{"formula": "β-Ga2O3/β-Al0.25Ga1.75O3 interface on a (−201) β-Al0.25Ga1.75O3 substrate", "xc": "a dielectric-dependent hybrid+SOC", "electron barrier from β-Ga2O3 into β-Al0.25Ga1.75O3 [eV]": 0.192, "computed band gap of β-Ga2O3 [eV]": 5.12, "computed band gap of β-Al0.25Ga1.75O3 [eV]": 5.31}
{"formula": "Mn3PtN", "sg": "P-4m2", "case": "neutral He interstitial, 40-atom cell", "xc": "DFT (PBEsol)", "density of states N(E) averaged over approximately E_F ± 0.4 eV [states/eV per atom]": 0.806, "spin polarization P close to the Fermi level [%]": 4.75, "total spin magnetic moment of the cell [μ_B]": 1.726, "maximum site-projected spin moment [μ_B]": 2.574}
{"formula": "orthorhombic LaAuSe2", "sg": "Pnnm, orthorhombic", "case": "(010) biaxial strain, ε = -3%", "xc": "DFT (r2SCAN)", "computed band gap E_g [eV]": 1.7}
{"formula": "AlTi4N3 MAX phase", "xc": "MS2", "rigidity modulus μ of the isotropic aggregate [GPa]": 164, "aggregate Young's modulus [GPa]": 391, "aggregate Poisson's ratio": 0.195, "second-order elastic constant C11 [GPa]": 435, "second-order elastic constant C12 [GPa]": 109, "second-order elastic constant C13 [GPa]": 111, "lab value": "shear modulus 127 GPa (polycrystal, 295 K, ultrasonic pulse-echo), Young's modulus 310 GPa (polycrystal, 295 K, ultrasonic pulse-echo), Poisson's ratio 0.22"}
{"formula": "InAl2BAs4", "sg": "R3m", "xc": "DFT (PBEsol)", "lowest Γ-point phonon frequency excluding acoustic modes (imaginary reported as negative) [1/cm]": 41.38}
{"formula": "tetragonal NaLuMo2O8", "sg": "I-4, tetragonal", "xc": "r2SCAN shifted to the HSE06 gap", "static index of refraction (electronic only)": 2.13, "optical permittivity ε_opt": 4.53, "RI at 589 nm": 2.19, "optical birefringence (λ → ∞)": 0.080, "double refraction for 589 nm light": 0.087, "Abbe number V_d": 27}
{"formula": "In2TeO6", "sg": "Pnnm", "case": "at 300 K", "xc": "DFT (r2SCAN)", "cubic anharmonic force as a percentage of the harmonic force at classical thermal displacements": 13, "100 × τ_4ph⁻¹/τ_total⁻¹ for heat-carrying modes": 4, "wave-like tunneling share of κ_L in percent": 2}
{"formula": "clinopyroxene ZnSiO3", "sg": "C2/c", "case": "at 300 K", "xc": "DFT (r2SCAN)", "v_median of heat carriers along the axis of largest κ [km s⁻¹]": 2.5, "median τ_ph (heat carriers, highest-κ direction) [ps]": 1.8}
{"formula": "rhombohedral Nb2VN3", "sg": "R32, rhombohedral", "case": "+1.6% uniaxial strain parallel to [1-100]", "xc": "PET-MAD-S 1.6 (machine-learned potential)", "total energy per atom referenced to zero strain [meV per atom]": 3.871, "σ (uniaxial, tension positive) [GPa]": 7.449}
{"formula": "cubic LaN(100) on cubic SrO(100)", "xc": "r2SCAN+rVV10", "W_sep [J/m²]": 1.43, "shortest interatomic distance across the interface [Å]": 2.65, "potential step due to the interface dipole [eV]": 1.04}
{"formula": "orthorhombic LiGdO2", "sg": "Pnma, orthorhombic", "xc": "rigid-ion Morse (force field)", "V/N [Å³ per atom]": 13}
{"formula": "monoclinic Cu8Ga3", "sg": "C2/m, monoclinic", "xc": "DFT (r2SCAN)", "CIELAB lightness L*": 85, "CIE 1976 a* coordinate": 1, "colour coordinate b*": 9, "C*": 9}
{"formula": "Au8In2Bi", "sg": "P-1", "case": "+1.6% biaxial strain in the (100) plane", "xc": "LAK", "density of states N(E) averaged over approximately E_F ± 0.4 eV [states/eV per atom]": 0.306}
{"formula": "orthorhombic VFeCu", "sg": "Cmcm, orthorhombic", "xc": "DFT (r2SCAN)", "V_zz(V) [×10²¹ V/m²]": 1.02, "EFG asymmetry parameter η at the V site": 0.87, "magnitude of e²qQ/h at the V site [MHz]": 1.28, "highest V NQR frequency [MHz]": 0.252, "V_zz(Fe) [×10²¹ V/m²]": 0.42, "EFG asymmetry parameter η at the Fe site": 0.12}
{"formula": "tetragonal NbO2(100) on cubic PbSe(110)", "xc": "r2SCAN+rVV10", "W_sep [J/m²]": 0.69, "shortest interatomic distance across the interface [Å]": 2.45}
{"formula": "LiInSi2O6 clinopyroxene (001) surface", "case": "5.1 Å thick", "xc": "DFT (PBEsol)", "computed band gap E_g [eV]": 1.4}